Calculated properties

AgLaSSe (No. 166) / r2SCAN+rVV10 / theoretical band gap E$_{g}$: 2.0 eV
B$_{2}$CaFe$_{2}$O$_{7}$ (No. 155) / HSE06 hybrid DFT / theoretical band gap E$_{g}$: 4.5 eV
BrNa$_{6}$O$_{5}$P (No. 216) / HSE06 hybrid DFT / theoretical band gap E$_{g}$: 3.9 eV
Sb$_{2}$SeTe$_{2}$ (No. 10) / DFT-LDA (remark: doubtful: the gap is so narrow that the bands may be crossed or inverted) / theoretical band gap E$_{g}$: 0.1 eV; vs experimental value: Sb2SeTe2 (alloy, R-3m): band gap 0.24 eV (300 K, infrared transmission)
O$_{8}$P$_{2}$SrV (No. 12) / r2SCAN+U / theoretical band gap E$_{g}$: 1.5 eV
AlB$_{4}$N$_{5}$ (No. 119) / QSGW / theoretical band gap E$_{g}$: 5.4 eV
Ce$_{4}$GePo$_{3}$ (No. 139) / r2SCAN+rVV10 / theoretical band gap E$_{g}$: 0.0 eV
bismuth trioxide (No. 14) / HSE06 hybrid DFT / theoretical band gap E$_{g}$: 3.3 eV; vs experimental value: Bi2O3 (α): band gap 2.85 eV (indirect)